First-principles data

[HSE06 hybrid DFT] monoclinic AsAl3N3Sb (Cm, no. 8): calculated band-gap energy = 0.00 eV
[r2SCAN+rVV10] orthorhombic PtSbTe (Pmn2_1, no. 31): n(Pt 5d) per atom summed over filled states = 8.9, DOS-weighted average of E − EF over occupied Pt 5d states = -4.27 eV, n(Sb 5s) per atom summed over filled states = 1.8, DOS-weighted average of E − EF over occupied Sb 5s states = -9.86 eV, n(Sb 5p) per atom summed over filled states = 3.1, DOS-weighted average of E − EF over occupied Sb 5p states = -4.21 eV
[r2SCAN meta-GGA] cubic TiFeRhGe (F-43m, no. 216): ratio of absorption cross-section to particle volume for a small sphere suspended in water at wavelengths of 400 to 700 nm = 8.6 μm²/μm³, ratio of absorption cross-section to particle volume for a small sphere suspended in water at wavelengths of 700 to 1350 nm = 4.3 μm²/μm³
[r2SCAN meta-GGA] rhombohedral Hf2Pt2GeSn (R3m, no. 160): E_f = -1.06 eV/atom
[BLYP] weissbergite (TlSbS2) (P-1): cell volume per atom = 35.4 Å^3/atom; vs expt.: volume = 26.66 Å³/atom (diffraction)
[r2SCAN meta-GGA] rhombohedral PuAl3 (R-3m, no. 166): density of states at the Fermi level with spin-orbit coupling = 0.89 per eV per atom
[r2SCAN+U] monoclinic Li3Ni2OsO6 (C2/m, no. 12): B0 = 124 GPa
[r2SCAN+rVV10] monoclinic La6Sb3As2Se (C2/m, no. 12): DOS-weighted average of E − EF over occupied Sb 5p states = -2.05 eV, n(As 4s) per atom summed over filled states = 1.5, DOS-weighted average of E − EF over occupied As 4s states = -10.34 eV, n(As 4p) per atom summed over filled states = 3.8, DOS-weighted average of E − EF over occupied As 4p states = -2.36 eV, n(Se 4p) per atom summed over filled states = 4.6
[DFT (PBEsol)] cubic Ti4Pt4Sn3Si (P-43m, no. 215): E_f = -0.88 eV/atom
[HSE06 hybrid DFT] tetragonal RbNi(CN)2Cl (I4/mmm, no. 139): calculated Eg^dir = 4.21 eV
[r2SCAN+rVV10] tetragonal La2SnBi4 (I4/mmm, no. 139): ratio of absorption cross-section to particle volume for a small sphere suspended in water at wavelengths of 400 to 700 nm = 17 μm²/μm³, ratio of absorption cross-section to particle volume for a small sphere suspended in water at wavelengths of 700 to 1350 nm = 5.5 μm²/μm³
[HSE06 hybrid DFT] V(OH)F (P212121): magnitude of the largest V magnetic moment within atomic spheres = 2.29 Bohr magnetons
[mTASK] tetragonal Tl4PbTe3 (I4/mcm, no. 140), structure relaxed with r2SCAN+rVV10: calculated band-gap energy = 1.05 eV; vs expt.: band gap = 0.19 eV (tetragonal, single crystal, ellipsometry / UV-vis diffuse reflectance)
[TASK] hexagonal LiTaO2 (P6_3/mmc, no. 194): calculated band-gap energy = 2.26 eV
[r2SCAN meta-GGA] hexagonal Zr2AsP (P6_3/mmc, no. 194): imaginary dielectric function ε2 (interband only) at 3 eV = 11, imaginary dielectric function ε2 (interband only) at 5 eV = 9.2
[r2SCAN meta-GGA] ZrTaN (P4/nmm), neutral Zr vacancy, Zr-rich: ΔEf without atomic relaxation = 4.65 eV, net magnetic moment change Δμ = 0.0 Bohr magnetons
[MACE-MPA-0 (machine-learned potential)] orthorhombic Pt2CuAl (Pmmm, no. 47): cell volume per atom = 14.1 Å^3/atom
[r2SCAN meta-GGA] monoclinic KNdPdO3 (C2/m, no. 12): B0 = 83 GPa
[r2SCAN meta-GGA] MgPdCu (Ama2): cell volume per atom = 14.3 Å^3/atom
[r2SCAN+U] Sr2CoScO5 (P21): maximum integrated spin magnetization within an atomic sphere = 2.72 Bohr magnetons, min E(other magnetic orders) − min E(altermagnetic orders) = -94 meV per magnetic atom
[r2SCAN meta-GGA] monoclinic Na2Zn3(SeO3)4 (C2/c, no. 15): a = 12.209 angstrom, b = 6.704 angstrom, lattice constant c = 14.573 angstrom, angle between the a and c axes = 90.20 °
[MACE-MPA-0 (machine-learned potential)] orthorhombic KCd2InSe2S2 (Fmm2, no. 42): cell volume per atom = 30.1 Å^3/atom
[MS2] NbS2, sheet, +2% uniaxial strain in its plane, at right angles to a shortest lattice vector, other dimensions held: density of electronic states g(E) within roughly 0.2 eV on either side of the Fermi level = 0.651 states/eV per atom
[r2SCAN+rVV10] monoclinic C12H6Li2O4 (P2_1/c, no. 14): stiffness matrix element C46 = 0.3 GPa